First-principles data

When B2 AgSc (space group Pm-3m) is calculated with PBEsol, the lattice parameter a is 3.382 Å, the crystal density is 6.560 g/cm³, the average nearest-neighbour interatomic distance is 2.929 Å, the minimum first-shell coordination distance d_min of Ag is 2.929 Å and the distance from silver to the furthest atom in its first coordination sphere is 2.929 Å. When AgSc (Pm-3m) is measured, a = 3.412 Å (experimental lattice constant quoted from earlier work). We ran r2SCAN on SnSi7C8 (space group P3m1) (+0.8% biaxial strain in the (0001) plane) and found that its lattice parameter a is 3.162 Å, its c-axis lattice parameter is 20.61 Å, its crystal density is 3.827 g/cm³, its average nearest-neighbour interatomic distance is 1.898 Å, its minimum first-shell coordination distance d_min of C is 1.848 Å and its distance from carbon to the furthest atom in its first coordination sphere is 2.047 Å. We ran PBEsol on MoTiSi4 (space group F222) and found that its lattice parameter a is 4.649 Å, its b lattice parameter is 8.172 Å and its c-axis lattice parameter is 8.519 Å. When half-Heusler titanium nickel tin is calculated with PBEsol, the lattice parameter a is 5.868 Å, the crystal density is 7.404 g/cm³, the average nearest-neighbour interatomic distance is 2.541 Å and the mean Ti–neighbor distance (4 nearest neighbors) is 2.541 Å. As measured, it has a = 5.939 Å (powder XRD) and a density of 7.14 g/cm³ (AgAsMg type, powder, X-ray density). We ran PBEsol on W2GeSi3 (space group P4mm) and found that its lattice parameter a is 3.228 Å, its c-axis lattice parameter is 7.913 Å, its crystal density is 10.56 g/cm³ and its average nearest-neighbour interatomic distance is 2.596 Å. When Pb replacing Ga (site 1 of 4) in AlGa4P4As (space group Cm) (1 in 12) is calculated with r2SCAN, the lattice parameter a is 6.806 Å, the b lattice parameter is 3.929 Å, the c-axis lattice parameter is 16.15 Å, the average of the 4 shortest interatomic distances from the doping site is 2.672 Å and the volume change per atom is 3.050 %. When cesium auride (space group Pm-3m) (at 3 GPa) is calculated with PBEsol, the lattice parameter a is 3.965 Å, the crystal density is 8.788 g/cm³, the average nearest-neighbour interatomic distance is 3.434 Å, the minimum first-shell coordination distance d_min of Cs is 3.434 Å, the distance from cesium to the furthest atom in its first coordination sphere is 3.434 Å and the ΔV/V0 is -12.78 %. In the lab, CsAu (CsCl type, Pm-3m) at ambient pressure shows a density of 7.065 g/cm³. In the lab, CsAu (Pm-3m) at ambient pressure shows a = 4.262 Å (diffraction). We ran PBEsol on Na2HgO2 (space group I4/mmm) (-3% biaxial strain in the (001) plane) and found that its lattice parameter a is 3.306 Å, its c-axis lattice parameter is 13.42 Å, its crystal density is 6.305 g/cm³, its average nearest-neighbour interatomic distance is 2.133 Å and its εzz (z normal to the (001) plane) is 0.881 %. Measurements on unstrained Na2HgO2 (I4/mmm) find a = 3.42 Å. We ran PBEsol on kotulskite (palladium monotelluride) (+0.75% biaxial strain in the (0001) plane) and found that its lattice parameter a is 4.190 Å, its c-axis lattice parameter is 5.573 Å, its crystal density is 9.171 g/cm³, its average nearest-neighbour interatomic distance is 2.789 Å, its minimum first-shell coordination distance d_min of Te is 2.792 Å and its distance from tellurium to the furthest atom in its first coordination sphere is 2.792 Å. Experiment gives unstrained PdTe (NiAs-type hexagonal, P63/mmc) a = 4.152, c = 5.671 Å (powder X-ray diffraction). Experiment gives unstrained PdTe (kotulskite, nickeline type, P63/mmc) a density of 9.18 g/cm³. When N replacing C (site 1 of 7) in Si8C7Ge (space group Pm) (7.14% N) is calculated with PBEsol (remark: doubtful: the cells may differ in a second way, such as a distortion that only some of them made, so their differences needn't come from the stated change), the lattice parameter a is 5.538 Å, the b lattice parameter is 3.103 Å, the c-axis lattice parameter is 10.46 Å and the volume change per atom is -1.047 %. When alpha-aluminum hydride (at 3 GPa) is calculated with PBEsol, the lattice parameter a is 4.221 Å, the c-axis lattice parameter is 11.63 Å, the crystal density is 1.666 g/cm³, the average nearest-neighbour interatomic distance is 1.712 Å, the minimum first-shell coordination distance d_min of Al is 1.712 Å and the distance from aluminum to the furthest atom in its first coordination sphere is 1.712 Å. Measurements on AlH3 (R-3c) at ambient pressure find a density of 1.48 g/cm³. Measurements on AlH3 (α, R-3c) at ambient pressure find a = 4.449, c = 11.804 Å. We ran PBEsol on ZnCdSe2 (space group P-4m2) and found that its lattice parameter a is 4.124 Å, its c-axis lattice parameter is 5.916 Å, its crystal density is 5.541 g/cm³ and its average nearest-neighbour interatomic distance is 2.500 Å. When cristobalite-type boron phosphate (+0.5% biaxial strain in the (001) plane) is calculated with r2SCAN, the lattice parameter a is 4.376 Å, the c-axis lattice parameter is 6.643 Å, the crystal density is 2.762 g/cm³, the average nearest-neighbour interatomic distance is 1.475 Å, the minimum first-shell coordination distance d_min of O is 1.464 Å and the εzz (z normal to the (001) plane) is -0.277 %. As measured, BPO4 (tetragonal, I-4) has a density of 2.804 g/cm³ (X-ray density, grown by chemical transport). As measured, unstrained BPO4 (high-cristobalite type, I-4) has a = 4.334 Å. We ran r2SCAN on AgCd (space group Pm-3m) (-1.2% uniaxial strain along [111]) and found that its lattice parameter a is 3.339 Å, its crystal density is 9.829 g/cm³, its average nearest-neighbour interatomic distance is 2.861 Å, its minimum first-shell coordination distance d_min of Ag is 2.861 Å, its distance from silver to the furthest atom in its first coordination sphere is 2.902 Å and its mean ε_trans is 0.367 %. In experiments on unstrained AgCd (CsCl type (B2), Pm-3m), a = 3.34 Å. When Ge3Si (space group P-4m2) is calculated with r2SCAN, the lattice parameter a is 3.967 Å, the c-axis lattice parameter is 5.607 Å, the crystal density is 4.630 g/cm³ and the average nearest-neighbour interatomic distance is 2.419 Å. We ran PBEsol on gray antimony (Sb) (+2% biaxial strain in the (0001) plane) and found that its lattice parameter a is 4.406 Å, its c-axis lattice parameter is 10.84 Å, its crystal density is 6.658 g/cm³, its average nearest-neighbour interatomic distance is 2.950 Å, its minimum first-shell coordination distance d_min of Sb is 2.950 Å and its distance from antimony to the furthest atom in its first coordination sphere is 2.950 Å. Measurements on unstrained Sb (grey, R-3m) find a density of 6.68 g/cm³ (293 K). Measurements on unstrained Sb (trigonal, R-3m) find a = 4.307, c = 11.273 Å. We ran PBEsol on cubic SrF2 (space group Fm-3m) (at 6 GPa) and found that its lattice parameter a is 5.625 Å, its crystal density is 4.689 g/cm³, its average nearest-neighbour interatomic distance is 2.436 Å, its minimum first-shell coordination distance d_min of F is 2.436 Å, its distance from fluorine to the furthest atom in its first coordination sphere is 2.436 Å and its ΔV/V0 is -6.754 %. Experimentally, SrF2 (Fm-3m) at ambient pressure has a density of 4.24 g/cm³ (theoretical full density). Experimentally, SrF2 (fluorite, Fm-3m) at ambient pressure has a = 5.79 Å. We ran PBEsol on AuScGe (space group P63mc) (-1.5% biaxial strain in the (0001) plane) and found that its lattice parameter a is 4.245 Å, its c-axis lattice parameter is 6.871 Å, its crystal density is 9.741 g/cm³, its average nearest-neighbour interatomic distance is 2.632 Å, its minimum first-shell coordination distance d_min of Ge is 2.545 Å and its distance from germanium to the furthest atom in its first coordination sphere is 3.196 Å. When unstrained AuScGe (P63mc) is measured, a = 4.308 Å (Guinier powder X-ray diffraction). We ran PBEsol on Sn replacing In in corundum-type indium oxide (1 in 12) and found that its lattice parameter a is 5.536 Å, its c-axis lattice parameter is 14.58 Å, its average of the 6 shortest interatomic distances from the doping site is 2.124 Å and its volume change per atom is 0.831 %. When InScN2 (space group P4/mmm) is calculated with PBEsol, the lattice parameter a is 3.214 Å, the c-axis lattice parameter is 4.600 Å, the crystal density is 6.564 g/cm³, the average nearest-neighbour interatomic distance is 2.272 Å, the minimum first-shell coordination distance d_min of In is 2.272 Å and the distance from indium to the furthest atom in its first coordination sphere is 2.300 Å. We ran PBEsol on rock-salt HfC (space group Fm-3m) (at 16 GPa) and found that its lattice parameter a is 4.519 Å, its crystal density is 13.71 g/cm³, its average nearest-neighbour interatomic distance is 2.260 Å, its minimum first-shell coordination distance d_min of C is 2.260 Å, its distance from carbon to the furthest atom in its first coordination sphere is 2.260 Å and its ΔV/V0 is -5.598 %. In experiments on HfC (Fm-3m) at ambient pressure, a = 4.635 Å. In experiments on HfC (cubic, Fm-3m) at ambient pressure, the density is 12.3 g/cm³ (293 K). We ran PBEsol on gallium arsenide and found that its lattice parameter a is 5.690 Å, its crystal density is 5.215 g/cm³, its average nearest-neighbour interatomic distance is 2.464 Å and its mean Ga–neighbor distance (4 nearest neighbors) is 2.464 Å. Experimentally, it has a = 5.651 Å (zincblende) and a density of 5.32 g/cm³ (cubic, 298 K). We ran PBE on B substituting for Si (site 4 of 9) in Sn5Si9 (space group Cm) (1 in 27) and found that its lattice parameter a is 7.160 Å, its b lattice parameter is 4.133 Å, its c-axis lattice parameter is 23.90 Å, its average of the 4 shortest interatomic distances from the doping site is 2.238 Å and its volume change per atom is -2.088 %. We ran PBEsol on Al2InSb3 (space group P3m1) (at 4.5 GPa) and found that its lattice parameter a is 4.332 Å, its c-axis lattice parameter is 10.61 Å, its crystal density is 5.142 g/cm³, its average nearest-neighbour interatomic distance is 2.626 Å, its minimum first-shell coordination distance d_min of In is 2.708 Å and its distance from indium to the furthest atom in its first coordination sphere is 2.742 Å.